DFT results

[r2SCAN+rVV10] copper chloride (CuCl4) (space group P2_1/c, #14): ρ = 2.95 g/cm3, E_coh per atom = 2.40 eV atom⁻¹
[PBEsol+DMFT at 600 K] sodium lutetium iron oxide (Na4Lu3FeO8) (space group C2/m, #12), double counting: following, kelvin: 600: proportion of states on the magnetic ions at the poorer edge of the DMFT band gap, defined as 0 if the gap is absent or set by a broad band = 36 %
[r2SCAN+rVV10] Heusler Pd2TiAl (space group Fm-3m): enthalpy of formation = -0.77 eV atom⁻¹
[r2SCAN+rVV10] Co3ZrTa2Te4 (space group P3m1): net magnetization = 0.00 Bohr magnetons per atom
[r2SCAN+rVV10] Ra2P2Se6 (space group P2_1/c, #14): ρ = 5.55 g/cm3, signed distance to the hull of all other phases (positive above) = -69 meV/atom, E_coh per atom = 3.85 eV atom⁻¹
[LDA] LiBaBi (space group P63/mmc): lowest zone-center optical phonon frequency (negative if imaginary) = 55.04 cm⁻¹
[GGA-PBEsol] intermetallic BaCu2Zn (space group R-3m, #166): V/N = 21.5 Å3/atom
[r2SCAN+U] rubidium magnesium manganese fluoride (Rb2MgMnF6) (space group P4/mmm, #123): elastic shear modulus = 40.9 GPa, Young's modulus E = 103 GPa
[PET-OMAD-S (machine-learned potential)] yttrium hexaboride (space group Pm-3m, #221), under 5 GPa pressure: V/N = 9.4 Å3/atom
[r²SCAN] V3NiSb4 (space group Cmcm): V/N = 20.1 Å3/atom
[LDA] L12 scandium trialuminide, under 2.5 GPa pressure: lowest zone-center optical phonon frequency (negative if imaginary) = 253.6 cm⁻¹
[vdW-DF2] PH4Cl (space group F-43m): ρ = 1.18 g/cm3
[HSE] rhombohedral copper scandium oxide: calculated minimum direct band gap = 3.65 eV; vs experiment: optical gap = 3.88 eV (3-layer polytype, powder, UV-vis absorption spectra)
[r²SCAN] barium aluminum silicide (BaAl2Si2) (space group I4/mmm, #139): V/N = 22.3 Å3/atom; vs experiment: BaAl2Si2 (Pnma): volume = 23.17 Å³/atom (90 K, diffraction)
[r²SCAN] titanium vanadium molybdenum carbide (TiV2MoC4) (space group P3m1, #156): net magnetization = 0.00 Bohr magnetons per atom
[a Pourbaix diagram (r2SCAN, with tabulated energies of ions and oxides)] sodium bismuth cadmium selenide (NaBiCd2Se4) (space group P-3m1, #164): peak proportion of atoms other than oxygen and hydrogen passing into solution or the gas phase in the −0.7 to 0.7 V window at pH 7 = 81 %, volume of O-bearing solid corrosion products normalised to the parent volume where the parent is least stable in the −0.7 to 0.7 V window at pH 7 = 0.3, maximum aqueous decomposition free energy ΔG_pbx between −0.7 and 0.7 V at pH 7 = 0.53 eV atom⁻¹
[GGA-PBEsol] Sb4C3 (space group R-3m, #166): compression modulus = 62 GPa
[r²SCAN] cubic antiperovskite Mg3AsN: V/N = 14.9 Å3/atom
[r2SCAN+rVV10] ditellurium iodide (space group P2_1/m, #11): ρ = 5.76 g/cm3, E_coh per atom = 2.16 eV atom⁻¹, total DOS at the Fermi energy = 0.157 per eV per atom; vs experiment: Te2I (Pnma): density = 5.88 g/cm³ (single crystal, X-ray density, X-ray diffraction)
[PBEsol with the coupling to phonons] intermetallic BaTl3 (space group Cmcm, #63): Sommerfeld coefficient = 8.97 mJ/(mol K²)
[PET-OMAD-S (machine-learned potential)] TaP (space group I41md): G_H = 108.6 GPa, VRH Young's modulus = 276.3 GPa, elastic stiffness coefficient c11 = 337.8 GPa, elastic stiffness coefficient c12 = 168.8 GPa, elastic stiffness coefficient c13 = 138.0 GPa, elastic stiffness coefficient c33 = 271.6 GPa
[PET-OMAD-S (machine-learned potential)] A15 Nb3Ir: G_H = 85.27 GPa, VRH Young's modulus = 224.8 GPa, elastic stiffness coefficient c11 = 358.0 GPa, elastic stiffness coefficient c12 = 129.7 GPa, elastic stiffness coefficient c44 = 70.05 GPa, Voigt-Reuss-Hill Poisson ratio ν_VRH = 0.318
[r²SCAN] Cs2KZrOF5 (space group I4mm, #107): net magnetization = 0.00 Bohr magnetons per atom
[r2SCAN+rVV10] Mn2CrI3Br4 (space group C2/m, #12): maximum local magnetic moment = 4.47 μB, μ_0M = 0.48 T, min(E_non-FM) − E_FM = 2.7 meV per magnetic atom
[PET-OMat-S (machine-learned potential)] gallium monoarsenide, +1.5% (111) biaxial strain: V/N = 24.4 Å3/atom; vs experiment: unstrained GaAs (F-43m): volume = 22.59 Å³/atom (diffraction)
[GGA-PBEsol] LiBSiO4 (space group I-4, #82), under 15 GPa pressure: V/N = 8.4 Å3/atom; vs experiment: LiBSiO4 (I-4) at ambient pressure: volume = 9.29 Å³/atom (diffraction)
[HSE] cesium calcium yttrium bromide (Cs2CaYBr6) (space group P-6m2, #187): calculated bandgap energy = 1.18 eV
[r2SCAN+U] TlCrMo2O8 (space group Pnma): V/N = 15.5 Å3/atom
[r²SCAN] calcium rhodium silicide (CaRh3Si2) (space group P6/mmm, #191): ρ = 6.96 g/cm3, E_coh per atom = 5.58 eV atom⁻¹, total DOS at the Fermi energy = 0.32 per eV per atom
[r²SCAN] intermetallic Hf3Ir2Pt7 (space group P4/mmm, #123): elastic shear modulus = 122.6 GPa, Young's modulus E = 318 GPa
[PBEsol+DMFT at 600 K with a fixed double counting] CaMn2Si2 (space group I4/mmm), double counting: fixed, kelvin: 600: proportion of states on the magnetic ions at the poorer edge of the DMFT band gap, defined as 0 if the gap is absent or set by a broad band = 0.0 %
[r²SCAN] Na3NbO4 (space group Pmn21): net magnetization = 0.00 Bohr magnetons per atom